## LiTaO3 (Pm-3m)
optPBE-vdW results
volume: 12.5 Å³/atom
measured: LiTaO3 (R3c): volume = 10.57 Å³/atom (293 K, diffraction)

## Ti2Ru3Al (P4/mmm), +2.4% biaxial strain in the (001) plane
r²SCAN results
volume: 14.5 Å³/atom

## Mn2InGe (I4mm)
r2SCAN+rVV10 results
volume: 17.6 Å³/atom

## Co3Fe4(PO4)6 (P-1)
r2SCAN+U results
volume: 11.1 Å³/atom
measured: volume = 11.00 Å³/atom (diffraction)

## BaNdAgTe2Se (Cmcm)
r2SCAN+rVV10 results
volume: 31.1 Å³/atom

## CHLiO2 (C2/c)
r2SCAN+rVV10 results
volume: 11.6 Å³/atom
measured: volume = 12.04 Å³/atom (300 K, diffraction)

## Ni4B3 (Pnma), at 9 GPa
PET-OMAD-S (machine-learned potential) results
volume: 7.9 Å³/atom
measured: Ni4B3 (Pnma) at ambient pressure: volume = 8.36 Å³/atom (diffraction)

## Ti3VB4 (Cm), -0.75% axial strain in the [100] direction
SevenNet-l3i5 (machine-learned potential) results
volume: 10.1 Å³/atom